DFT results

Crystal, Space group, Case, Theory, Remark, Volume [Å³ per atom], experiment
Sn4TeSe4, I4/m, -, r²SCAN+rVV10, -, 28.3, -
CuF3O2, "P2/m, no. 10", -, r²SCAN+rVV10, -, 12.0, -
CoMnNiSn, "P4/nmm, no. 129", -, r2SCAN meta-GGA, -, 13.5, -
AgFeS2, I-42d, -, r2SCAN meta-GGA, -, 20.8, volume = 20.04 Å³/atom (diffraction)
Bi2CdSe4, "C2/m, no. 12", -, r²SCAN+rVV10, -, 27.4, -
silicon disulfide (SiS2), "P4_2/nmc, no. 137", -, HSE06+D3(BJ), -, 20.0, SiS2 (I-42d): volume = 21.34 Å³/atom (diffraction)
Cd3Pd3Zn2, Immm, -, PET-MAD-S 1.6 (machine-learned potential), -, 16.3, -
Br3MnTl, "Pnma, no. 62", -, r²SCAN+U+rVV10, -, 28.3, -
Tl3La2UTe6, C2/m, -, r²SCAN+rVV10, -, 36.9, -
CrO5PV, "C2/c, no. 15", -, r2SCAN meta-GGA, -, 10.9, -
InTa2Ti2, "I4/mmm, no. 139", -, r2SCAN meta-GGA, -, 18.2, -
bcc SF6, Im-3m, at 8 GPa, HSE06+D3, "doubtful: the pseudopotential, basis or grid may have caused an error", 10.8, SF6 (C2/m) at ambient pressure: volume = 12.64 Å³/atom (diffraction)